Simulation summary

Compound  Symmetry  Functional  Result  observed
LaCuAl11  C2/m  r²SCAN  ΔE$_{hull}$ 42 meV/atom; cohesive energy 3.80 eV atom⁻¹; electronic density of states at the Fermi level N(E$_F$) 0.41 per eV per atom; γ$_{band}$ 12.5 mJ/(mol K²); mass density 3.70 g cm⁻³  -
Au5 Pt1 Y6  Immm  r²SCAN  ΔE$_{hull}$ 49 meV/atom; cohesive energy 4.94 eV atom⁻¹; electronic density of states at the Fermi level N(E$_F$) 0.55 per eV per atom; γ$_{band}$ 15.6 mJ/(mol K²); mass density 10.44 g cm⁻³; spin-orbit-corrected formation energy per atom -0.995 eV atom⁻¹  -
Fe6 Ge6 Tb1  Cmcm  r²SCAN  ΔE$_{hull}$ 2 meV/atom; electronic density of states at the Fermi level N(E$_F$) 0.35 per eV per atom; γ$_{band}$ 10.8 mJ/(mol K²); mass density 8.32 g cm⁻³; non-4f contribution to the total magnetic moment 0.00 μB per formula unit  -
Ga2 Pt1 Ru1  P4/mmm  r²SCAN  ΔE$_{hull}$ 29 meV/atom; cohesive energy 4.93 eV atom⁻¹; electronic density of states at the Fermi level N(E$_F$) 0.25 per eV per atom; γ$_{band}$ 2.36 mJ/(mol K²); mass density 12.91 g cm⁻³; spin-orbit-corrected formation energy per atom -0.503 eV atom⁻¹  -
Br2 Cu3 F6 Sn1  C2/m  r²SCAN  ΔE$_{hull}$ 57 meV/atom; cohesive energy 3.56 eV atom⁻¹; electronic density of states at the Fermi level N(E$_F$) 0.34 per eV per atom; γ$_{band}$ 9.6 mJ/(mol K²); mass density 4.29 g cm⁻³; spin-orbit-corrected formation energy per atom -1.650 eV atom⁻¹  -
Cu1 Rh2 Zr1  Fm-3m  r²SCAN  ΔE$_{hull}$ 75 meV/atom; cohesive energy 5.69 eV atom⁻¹; electronic density of states at the Fermi level N(E$_F$) 0.79 per eV per atom; γ$_{band}$ 7.48 mJ/(mol K²); mass density 9.97 g cm⁻³  -
Ti5Si3N  P63/mcm  r²SCAN  ΔE$_{hull}$ 0.0 meV/atom; cohesive energy 5.79 eV atom⁻¹; electronic density of states at the Fermi level N(E$_F$) 0.43 per eV per atom; γ$_{band}$ 9.18 mJ/(mol K²); mass density 4.59 g cm⁻³  -
Ag2 Ba6 Ir1 Pt1  R3  r²SCAN  ΔE$_{hull}$ 80 meV/atom; cohesive energy 3.40 eV atom⁻¹; electronic density of states at the Fermi level N(E$_F$) 0.76 per eV per atom; γ$_{band}$ 17.8 mJ/(mol K²); mass density 5.66 g cm⁻³; spin-orbit-corrected formation energy per atom -0.293 eV atom⁻¹  -
Bi2 Ca1 Cu2 O4 Te2  I4/mmm  r2SCAN+rVV10  ΔE$_{hull}$ 62 meV/atom; cohesive energy 4.13 eV atom⁻¹; electronic density of states at the Fermi level N(E$_F$) 0.29 per eV per atom; γ$_{band}$ 7.6 mJ/(mol K²); mass density 7.25 g cm⁻³; spin-orbit-corrected formation energy per atom -1.157 eV atom⁻¹  -
Mo1 Pt6 Rh2  P4$_2$/mnm  r²SCAN  ΔE$_{hull}$ 0.0 meV/atom; cohesive energy 5.84 eV atom⁻¹; electronic density of states at the Fermi level N(E$_F$) 1.01 per eV per atom; γ$_{band}$ 21.51 mJ/(mol K²); mass density 18.25 g cm⁻³; spin-orbit-corrected formation energy per atom -0.212 eV atom⁻¹  -
Hf3NbFe8  R3m  r²SCAN  ΔE$_{hull}$ 5 meV/atom; cohesive energy 5.43 eV atom⁻¹; electronic density of states at the Fermi level N(E$_F$) 0.55 per eV per atom; γ$_{band}$ 15.7 mJ/(mol K²); mass density 10.43 g cm⁻³; spin-orbit-corrected formation energy per atom -0.197 eV atom⁻¹  -
Rb4TlNp3Se8  R-3m  r2SCAN+rVV10  ΔE$_{hull}$ 16 meV/atom; cohesive energy 4.16 eV atom⁻¹; electronic density of states at the Fermi level N(E$_F$) 0.30 per eV per atom; γ$_{band}$ 11.2 mJ/(mol K²); mass density 6.13 g cm⁻³; spin-orbit-corrected formation energy per atom -1.487 eV atom⁻¹  -
Cr1 Mg1 N2  Pna2$_1$  r²SCAN  ΔE$_{hull}$ 55 meV/atom; cohesive energy 4.51 eV atom⁻¹; electronic density of states at the Fermi level N(E$_F$) 0.11 per eV per atom; γ$_{band}$ 1.00 mJ/(mol K²); mass density 3.72 g cm⁻³  -
K7 P4 Zr1  Pmn2$_1$  r2SCAN+rVV10  ΔE$_{hull}$ 2 meV/atom; cohesive energy 2.82 eV atom⁻¹; electronic density of states at the Fermi level N(E$_F$) 0.79 per eV per atom; γ$_{band}$ 22.4 mJ/(mol K²); mass density 2.20 g cm⁻³  -
GdTe  Fm-3m  r2SCAN+rVV10  ΔE$_{hull}$ 40 meV/atom; cohesive energy 4.98 eV atom⁻¹; electronic density of states at the Fermi level N(E$_F$) 0.62 per eV per atom; γ$_{band}$ 2.92 mJ/(mol K²); mass density 7.97 g cm⁻³; spin-orbit-corrected formation energy per atom -1.574 eV atom⁻¹  -
Ir1 V7  I4/mmm  r²SCAN  ΔE$_{hull}$ 0.0 meV/atom; cohesive energy 5.29 eV atom⁻¹; electronic density of states at the Fermi level N(E$_F$) 0.89 per eV per atom; γ$_{band}$ 16.88 mJ/(mol K²); mass density 8.63 g cm⁻³; spin-orbit-corrected formation energy per atom -0.314 eV atom⁻¹  -
NpCuAsH  P4/nmm  r²SCAN  ΔE$_{hull}$ 0.0 meV/atom; cohesive energy 4.10 eV atom⁻¹; electronic density of states at the Fermi level N(E$_F$) 0.04 per eV per atom; γ$_{band}$ 0.44 mJ/(mol K²); mass density 10.38 g cm⁻³; spin-orbit-corrected formation energy per atom -0.679 eV atom⁻¹  -
Cu2 S10 Ti5  P-1  r²SCAN  ΔE$_{hull}$ 45 meV/atom; cohesive energy 4.91 eV atom⁻¹; electronic density of states at the Fermi level N(E$_F$) 0.45 per eV per atom; γ$_{band}$ 18.2 mJ/(mol K²); mass density 3.86 g cm⁻³  -
Al2 La1 Mg4  Cmmm  r²SCAN  ΔE$_{hull}$ 24 meV/atom; cohesive energy 2.77 eV atom⁻¹; electronic density of states at the Fermi level N(E$_F$) 0.43 per eV per atom; γ$_{band}$ 7.07 mJ/(mol K²); mass density 2.90 g cm⁻³  -
B2 Ir2 Mg1  I4/mmm  r²SCAN  ΔE$_{hull}$ 12 meV/atom; cohesive energy 6.15 eV atom⁻¹; electronic density of states at the Fermi level N(E$_F$) 0.13 per eV per atom; γ$_{band}$ 1.55 mJ/(mol K²); mass density 11.99 g cm⁻³; spin-orbit-corrected formation energy per atom -0.461 eV atom⁻¹  -
Ge2 Pd1 Zr2  P4/mbm  r²SCAN  ΔE$_{hull}$ 89 meV/atom; cohesive energy 5.48 eV atom⁻¹; electronic density of states at the Fermi level N(E$_F$) 0.54 per eV per atom; γ$_{band}$ 6.35 mJ/(mol K²); mass density 8.07 g cm⁻³  -
Ir1 La1 Si1  P6$_3$/mmc  r²SCAN  ΔE$_{hull}$ 83 meV/atom; cohesive energy 6.26 eV atom⁻¹; electronic density of states at the Fermi level N(E$_F$) 0.74 per eV per atom; γ$_{band}$ 5.19 mJ/(mol K²); mass density 9.09 g cm⁻³; spin-orbit-corrected formation energy per atom -1.018 eV atom⁻¹  Ir1 La1 Si1 (P213): Sommerfeld coefficient 2.799 mJ/(mol K²) (at a low temperature, from the heat capacity, on a polycrystal)
Ag2 Mg2 Pd3  R-3m  r²SCAN  ΔE$_{hull}$ 94 meV/atom; cohesive energy 3.44 eV atom⁻¹; electronic density of states at the Fermi level N(E$_F$) 0.27 per eV per atom; γ$_{band}$ 4.55 mJ/(mol K²); mass density 8.14 g cm⁻³  -
Co2 Te2 Y5  Cmcm  r2SCAN+rVV10  ΔE$_{hull}$ 0.0 meV/atom; cohesive energy 4.87 eV atom⁻¹; electronic density of states at the Fermi level N(E$_F$) 0.65 per eV per atom; γ$_{band}$ 13.86 mJ/(mol K²); mass density 6.06 g cm⁻³; spin-orbit-corrected formation energy per atom -0.785 eV atom⁻¹  -